DFT-PBE gives orthorhombic BaSiN₂ [Cmce] a formation energy of -1.1 eV atom⁻¹.
hybrid DFT (HSE06) predicts that trigonal Bi₃Tl₂RbTe₆ [P3̄m1] has a computed minimum vertical gap between the valence and conduction bands of 0.86 eV.
DFT (r2SCAN) gives tetragonal Cu₈Sr₃BaO₁₆ [P4̄] an average volume per atom of 12 Å3/atom.
DFT (r2SCAN) gives tetragonal HfOClF [P4₂/mmc] a net magnetization of 0.0 Bohr magnetons per atom.
As measured, unstrained ZnO (P63mc) has a volume of 11.90 Å³/atom (298 K, diffraction). rigid-ion Morse (force field) predicts that wurtzite zinc oxide [P6₃mc] (biaxially strained by -1.6% in the (0001) plane) has an average volume per atom of 11 Å3/atom.
phonons alone in r²SCAN, at 300 K predicts that Pd2PtTl3 [Cccm] has a r2SCAN electron mean free path at 300 K of 8.5 nm.
HSE06 multiphonon and radiative capture in SRH statistics gives the Li–O complex in 400-nm-thick Ga₂₀In₁₆N₃₆ with a doping concentration of 1.6×10¹⁷ cm⁻³ a log10(τ_SRH) of -9.18 s.
hybrid DFT (HSE06) predicts that monoclinic VGaF₄ [C2/m] has a computed minimum vertical gap between the valence and conduction bands of 3.53 eV.
Experiment gives TiH2 (Fm-3m) a resistivity of 71 μΩ cm (polycrystal, 298 K, AC impedance at 10 Hz). DFT (r2SCAN) predicts that tetragonal titanium hydride has a lowest optical-branch frequency at the BZ center (negative for an imaginary mode) of 1086 1/cm, a ρ_ph(300 K) in the ab plane of 21.99 μΩ cm, a phonon contribution to the c-axis resistivity at 300 K of 20.43 μΩ cm, a λ of 0.233 and an electron MFP at 300 K of 8.228 nm.
hybrid DFT (HSE06) gives hexagonal gold cyanide [P6mm] a computed minimum vertical gap between the valence and conduction bands of 2.22 eV.
r²SCAN+rVV10 gives trigonal AlAu₇AgCu₂O₂ [P3m1] a formation energy of -0.7 eV atom⁻¹.
GW (G0W0@PBE) gives HfNiGe [F-43m] (remark: doubtful: the step to a band edge, which was taken from another method's bands, may not hold here) a computed energy gap of 1.2 eV.
DFT (r2SCAN) predicts that tetragonal ZrCs₂SCl₄ [P4mm] has a net magnetization of 0.0 Bohr magnetons per atom.
r²SCAN, from the elastic constants predicts that cubic TlNaCs₂F₆ [Fm3̄m] has a v_L (polycrystal) of 3.49 km/s, a polycrystalline shear wave velocity v_s of 1.95 km/s and a θ_D from the elastic constants C_ij of 245 K.
DFT-PBEsol predicts that trigonal HgTl₂O₂ [P3̄m1] has a formation energy of -0.5 eV atom⁻¹.
DFT (r2SCAN) predicts that triclinic MoLiSe₂ [P1̄] has a D_calc of 6.11 g/cc and a cohesive energy of the solid of 3.97 eV atom⁻¹.